We ran r2SCAN+rVV10 on MnPTe₃ [#148] and found that its magnetic moment is 0.0 μB per atom.
We ran HSEsol on BeTe₂Zn [#122] and found that its magnetic moment is 0.0 μB per atom.
Experiment gives Li2O (Fm-3m) at ambient pressure a volume of 8.23 Å³/atom (diffraction). We ran PET-OMAD-S (machine-learned potential) on Li2O [Fm-3m] (at 2 GPa) and found that its volume is 8 Å³ per atom.
When CuSiTi₂ [#63] is calculated with DFT (r2SCAN), the formation energy is -0.3 eV per atom.
We ran DFT (PBE) on Bi₂LiPdSn₂ [#22] and found that its density is 8.98 g/cm³, its energy above competing phases is 87 meV/atom, its cohesive energy is 3.02 eV/atom and its states at Fermi level is 0.48 per eV per atom.
When 6H-BaGeO3 [P63/mmc] is calculated with DFT (r2SCAN), the formation energy is -2.4 eV per atom.
When AlNbRhW [#99] is calculated with r2SCAN+SOC, the computed band gap is 0.0 eV.
We ran DFT (PBE) on Zr2CN [R3m] and found that its volume is 16 Å³ per atom.